{"compound": "K(UO2)2(C2O4)2(OH)·2H2O", "space_group": "#11", "method": "r2SCAN+U", "V/N [Å³ per atom]": 13}
{"compound": "fayalite (Fe2SiO4)", "method": "r2SCAN+U", "V/N [Å³ per atom]": 11, "observed": "volume = 10.91 Å³/atom (77 K, diffraction)"}